Bi2SbTe (space group R-3m) by r2SCAN+rVV10 → closest Bi–Sb contact distance 3.14 Å, closest Bi–Te contact distance 3.23 Å
orthorhombic MgHg2Se3 (space group Imm2, orthorhombic), (132) surface, top layer MgHg2Se3, then MgHg2Se3, from the bulk band edges by HSE06 → surface ionization potential (IP) 6.0 eV
Rb2TeF8 (space group Imm2) by r2SCAN → occupation n_4p per Rb atom 6.0, occupied Rb 4p band center relative to the valence band maximum -6.82 eV, occupation n_5s per Te atom 0.8, occupied Te 5s band center relative to the valence band maximum -9.51 eV, occupation n_5p per Te atom 1.1, occupied Te 5p band center relative to the valence band maximum -5.02 eV
cubic IrPS (space group P213, cubic), iridium vacancy (VIr) by r2SCAN with HSE06 band edges (remark: further charges may be stable) → unpaired-spin count for q = +3 0.00, unpaired-spin count for q = +2 1, unpaired-spin count for q = -1 2, unpaired-spin count for q = -2 1, unpaired-spin count for q = -3 0.00
ScHfFeCo (space group F-43m) by r2SCAN → DOS(EF) 0.29 per eV per atom
monoclinic VCr3As4 (space group P2/m, monoclinic) by r2SCAN → orbital-resolved DOS at EF for V 3d (eV⁻¹ per V atom) 1.59, orbital-resolved DOS at EF for Cr 3d (eV⁻¹ per Cr atom) 0.24, orbital-resolved DOS at EF for As 4s (eV⁻¹ per As atom) 0.010, orbital-resolved DOS at EF for As 4p (eV⁻¹ per As atom) 0.15
monoclinic Zr2CoSb (space group P21/m, monoclinic) by optPBE-vdW → average volume per atom 20 Å³/atom
tetragonal K2MnI5 (space group I4mm, tetragonal) by r2SCAN+U+rVV10 → calculated band gap 0.0 eV
orthorhombic VCo2B4 (space group Immm, orthorhombic) by r2SCAN → imaginary part of the interband dielectric function at 0.5 eV 26, imaginary part of the interband dielectric function at 0.75 eV 26, imaginary part of the interband dielectric function at 1 eV 26, imaginary part of the interband dielectric function at 1.25 eV 28, imaginary part of the interband dielectric function at 1.5 eV 28, imaginary part of the interband dielectric function at 2 eV 28
hexagonal NaNbS2 (space group P-6m2, hexagonal) by MACE-MPA-0 (machine-learned potential) → average volume per atom 18 Å³/atom; vs measured: NaNbS2 (P63/mmc): volume = 17.81 Å³/atom (diffraction)
Ba2V4Te3O18 (space group C2/c) by r2SCAN+D4 → E_form -2.3 eV/atom
monoclinic Ti6N5 (space group C2/m, monoclinic), neutral nitrogen self-interstitial (N_i), 33-atom cell by LDA → density of electronic states g(E) within roughly 0.4 eV on either side of the Fermi level 0.420 states/eV per atom
rhombohedral tristrontium dibismuthide (space group R-3, rhombohedral), hole transport by r2SCAN + spin-orbit coupling (remark: The undoped crystal's own electrons and holes change the coefficient by 10 μV/K or more up to 10¹⁸ per cm³ at 300 K, up to 10¹⁹ at 600 K and up to 10¹⁹ at 900 K, and the second set's often at heavier doping and lower temperature too. Those values hang on the gap, and on giving electrons and holes the same relaxation time. r2SCAN usually makes a gap too narrow. HSE06 gives these bands a gap of 0.25 eV) → thermoelectric power at 900 K and a carrier density of 1e+18 cm⁻³ 104 μV K⁻¹, thermoelectric power at 900 K and a carrier density of 1e+19 cm⁻³ 136 μV K⁻¹, thermoelectric power at 900 K and a carrier density of 1e+20 cm⁻³ 125 μV K⁻¹, thermoelectric power at 900 K and a carrier density of 1e+21 cm⁻³ 15 μV K⁻¹
Sc2S3 (space group C2/m), Sc vacancy, site 2d at 0 0.5 0.5 by r2SCAN with HSE06 band edges → ZPL energy for electron capture by the +1 charge state 0.99 eV, lattice relaxation energy for electron capture by the +1 charge state 0.86 eV, mean energy of the phonons coupled to electron capture by a center of charge +1 20 meV, lower limit of the Huang-Rhys parameter for electron capture at q = +1 43.2, configuration-coordinate crossing-point barrier for electron capture by the +1 charge state 0.01 eV
trigonal BaMg2PNO8 (space group P3, trigonal) by HSE06 → calculated band gap 6.4 eV
full-Heusler ScPd2Sn by r2SCAN → orbital-resolved DOS at EF for Sc 3d (eV⁻¹ per Sc atom) 0.56, orbital-resolved DOS at EF for Pd 4d (eV⁻¹ per Pd atom) 0.24, orbital-resolved DOS at EF for Sn 5s (eV⁻¹ per Sn atom) 0.035, orbital-resolved DOS at EF for Sn 5p (eV⁻¹ per Sn atom) 0.48
rhombohedral RbLaSe2 (space group R-3m, rhombohedral) by HSE06 → me* 0.55 m0
orthorhombic Hf2ZrO (space group Pnna, orthorhombic) by r2SCAN → bare Drude plasma energy 2.91 eV, lowest principal unscreened plasma frequency 1.80 eV, lowest plasmon energy 15.74 eV, solar absorptance at zero transmittance 48 %, luminous transmittance of a 10 nm thick film 25 %, spectral width of the hyperbolic regime 0.00 eV
LaCuOSe (space group P4/nmm), holes by HSE06 + spin-orbit coupling → thermoelectric power at 900 K and a carrier density of 1e+18 cm⁻³ 680 μV K⁻¹, thermoelectric power at 900 K and a carrier density of 1e+19 cm⁻³ 482 μV K⁻¹, thermoelectric power at 900 K and a carrier density of 1e+20 cm⁻³ 290 μV K⁻¹, thermoelectric power at 900 K and a carrier density of 1e+21 cm⁻³ 126 μV K⁻¹
y-yttrium disilicate, (103) surface, top layer Si (out of SiO2), then a half-occupied layer of Y2O3, 2 O (out of SiO2) and SiO2, from the bulk band edges by HSE06 → surface ionization potential (IP) 6.8 eV
Mg4SnSe6 (space group Cc), interstitial H by DD-RSH-CAM → transition level (1+/1-) above Ev 2.28 eV, transition level (1+/1-) below Ec 1.04 eV
hexagonal RbHgNO3Cl2 (space group P63/mmc, hexagonal), on the lattice of CsHgNO3Cl2 by optB88-vdW → me* 0.98 m0
monoclinic U6O11 (space group Cm, monoclinic) by r2SCAN+U → total spin moment (SOC included) 13.39 μB per formula unit
film of Fm-3m Al(111) on I4/mmm Ba2HfS4(001) by r2SCAN+rVV10 → shortest interfacial contact distance 2.36 Å, interface dipole 1.35 eV